According to DFT (r2SCAN), Sr$_{2}$AgZn (Fm$\bar{3}$m) has a volume of 29.5 Å³/atom. At the DFT (r2SCAN) level, AgTi$_{4}$S$_{8}$ (C2/m) shows a volume of 20.0 Å³/atom. At the DFT-PBEsol level, MgLaYO$_{4}$ (Aem2) shows a volume of 12.8 Å³/atom. According to vdW-DF-cx, Bi$_{2}$GeSe$_{4}$ (R3m) has a volume of 26.5 Å³/atom. At the r2SCAN+rVV10 level, InAlNbTe5 (P-1) shows a volume of 33.1 Å³/atom. At the DFT (r2SCAN) level, α-Zn$_{3}$P$_{2}$ (P4$_{2}$/nmc) shows a volume of 18.3 Å³/atom. Experimentally, it has a volume of 18.59 Å³/atom (diffraction). According to HSEsol, Hf$_{4}$RhAu (P4/mmm) has a volume of 19.1 Å³/atom. According to DFT (r2SCAN), NbWIrCu (Pmm2) has a volume of 14.8 Å³/atom. At the r2SCAN+U level, Ba3Fe2ZrO9 (P-3m1) shows a volume of 13.2 Å³/atom. According to DFT (r2SCAN), La$_{2}$SbO (P4/nmm) has a volume of 26.0 Å³/atom. According to r2SCAN+U, Rb$_{2}$MnU$_{3}$O$_{12}$ (R$\bar{3}$m) has a volume of 17.2 Å³/atom. At the PBE+U level, K$_{2}$Ni$_{2}$O$_{3}$ (P4$_{3}$2$_{1}$2) shows a volume of 15.2 Å³/atom.